Calculated properties

## W–Mo–B amorphous alloy (59 at.% W, 31 at.% Mo and 10 at.% B)
r²SCAN results
remark: a learned potential made the glass; some cells are partly ordered
states at Fermi level: 0.63 per eV per atom
bare Sommerfeld coefficient: 1.8 ×10⁻⁴ k_B/K per atom

## amorphous Zr65Ni35
r²SCAN results
remark: a learned potential made the glass
states at Fermi level: 0.97 per eV per atom
bare Sommerfeld coefficient: 2.8 ×10⁻⁴ k_B/K per atom

## W3O8 (space group Pbam)
r2SCAN+U results
states at Fermi level: 0.07 per eV per atom
unenhanced Sommerfeld coefficient: 1.8 mJ/(mol K²)
density: 8.07 g/cm³
states at Fermi level with spin-orbit coupling: 0.07 per eV per atom

## a-Mo–W–Si–B (34 at.% Mo, 16 at.% W, 10 at.% Si and 40 at.% B)
r²SCAN results
remark: a learned potential made the glass
states at Fermi level: 0.42 per eV per atom
bare Sommerfeld coefficient: 1.19 ×10⁻⁴ k_B/K per atom

## Mo–Cu amorphous alloy (77 at.% Mo and 23 at.% Cu)
r²SCAN results
remark: a learned potential made the glass; some cells are partly ordered
states at Fermi level: 0.73 per eV per atom
bare Sommerfeld coefficient: 2.0 ×10⁻⁴ k_B/K per atom

## Cs2NaPuAt6 (space group Fm-3m)
r2SCAN+rVV10 results
states at Fermi level: 1.05 per eV per atom
unenhanced Sommerfeld coefficient: 24.7 mJ/(mol K²)
density: 6.02 g/cm³
formation energy with spin-orbit coupling: -1.216 eV/atom

## SrCoO3 (space group R-3m)
r2SCAN+U results
states at Fermi level: 0.24 per eV per atom
unenhanced Sommerfeld coefficient: 2.85 mJ/(mol K²)
density: 5.76 g/cm³
measured: SrCoO3 (Pm-3m): Sommerfeld coefficient 45.7 mJ/(mol K²) (from the heat capacity, on a polycrystal); SrCoO3 (perovskite, Pm-3m): density 5.605 g/cm³ (from unit-cell volume)

## amorphous Ni61Au22B17
r²SCAN results
remark: a learned potential made the glass; the alloy has partly unmixed
states at Fermi level: 0.68 per eV per atom
bare Sommerfeld coefficient: 1.9 ×10⁻⁴ k_B/K per atom

## Ni–Pt–Al amorphous alloy (54 at.% Ni, 28 at.% Pt and 18 at.% Al)
r²SCAN results
remark: a learned potential made the glass; some cells are partly ordered
states at Fermi level: 1.2 per eV per atom
bare Sommerfeld coefficient: 3.4 ×10⁻⁴ k_B/K per atom

## Sm2Ni2In (space group Cmmm)
r²SCAN results
states at Fermi level: 0.56 per eV per atom
unenhanced Sommerfeld coefficient: 6.55 mJ/(mol K²)
density: 8.34 g/cm³

## Ta–Ti–Ni amorphous alloy (48 at.% Ta, 31 at.% Ti and 21 at.% Ni)
r²SCAN results
remark: a learned potential made the glass
states at Fermi level: 0.96 per eV per atom
bare Sommerfeld coefficient: 2.8 ×10⁻⁴ k_B/K per atom

## a-W–Ni–B–P (33 at.% W, 25 at.% Ni, 17 at.% B and 25 at.% P)
r²SCAN results
remark: a learned potential made the glass
states at Fermi level: 0.43 per eV per atom
bare Sommerfeld coefficient: 1.2 ×10⁻⁴ k_B/K per atom

## MoO2F (space group Cm)
r2SCAN+U results
states at Fermi level: 0.12 per eV per atom
unenhanced Sommerfeld coefficient: 1.16 mJ/(mol K²)
density: 4.20 g/cm³

## W–Ta–Y amorphous alloy (58 at.% W, 37 at.% Ta and 5 at.% Y)
r²SCAN results
remark: a learned potential made the glass; some cells are partly ordered
states at Fermi level: 0.76 per eV per atom
bare Sommerfeld coefficient: 2.2 ×10⁻⁴ k_B/K per atom

## amorphous W60B40
r²SCAN results
remark: a learned potential made the glass
states at Fermi level: 0.40 per eV per atom
bare Sommerfeld coefficient: 1.14 ×10⁻⁴ k_B/K per atom

## a-Ta–Si–N (36 at.% Ta, 14 at.% Si and 50 at.% N)
r²SCAN results
remark: a learned potential made the glass
states at Fermi level: 0.21 per eV per atom
bare Sommerfeld coefficient: 0.59 ×10⁻⁴ k_B/K per atom

## amorphous Mo44B40Ti10W6
r²SCAN results
remark: a learned potential made the glass
states at Fermi level: 0.47 per eV per atom
bare Sommerfeld coefficient: 1.3 ×10⁻⁴ k_B/K per atom

## W–Zn amorphous alloy (62 at.% W and 38 at.% Zn)
r²SCAN results
remark: a learned potential made the glass; some cells are partly ordered
states at Fermi level: 0.49 per eV per atom
bare Sommerfeld coefficient: 1.4 ×10⁻⁴ k_B/K per atom

## Ni–Ta–P amorphous alloy (54 at.% Ni, 40 at.% Ta and 6 at.% P)
r²SCAN results
remark: a learned potential made the glass; some cells are partly ordered
states at Fermi level: 0.76 per eV per atom
bare Sommerfeld coefficient: 2.2 ×10⁻⁴ k_B/K per atom

## a-Zr–Al–N (50 at.% Zr, 19 at.% Al and 31 at.% N)
r²SCAN results
remark: a learned potential made the glass
states at Fermi level: 0.42 per eV per atom
bare Sommerfeld coefficient: 1.19 ×10⁻⁴ k_B/K per atom

## Zr–W amorphous alloy (62 at.% Zr and 38 at.% W)
r²SCAN results
remark: a learned potential made the glass
states at Fermi level: 0.97 per eV per atom
bare Sommerfeld coefficient: 2.8 ×10⁻⁴ k_B/K per atom

## Zr–Ir–Si–P amorphous alloy (56 at.% Zr, 14 at.% Ir, 5 at.% Si and 25 at.% P)
r²SCAN results
remark: a learned potential made the glass
states at Fermi level: 0.60 per eV per atom
bare Sommerfeld coefficient: 1.7 ×10⁻⁴ k_B/K per atom

## a-W–N (67 at.% W and 33 at.% N)
r²SCAN results
remark: a learned potential made the glass
states at Fermi level: 0.45 per eV per atom
bare Sommerfeld coefficient: 1.3 ×10⁻⁴ k_B/K per atom

## amorphous W71Al29
r²SCAN results
remark: a learned potential made the glass; some cells are partly ordered
states at Fermi level: 0.53 per eV per atom
bare Sommerfeld coefficient: 1.6 ×10⁻⁴ k_B/K per atom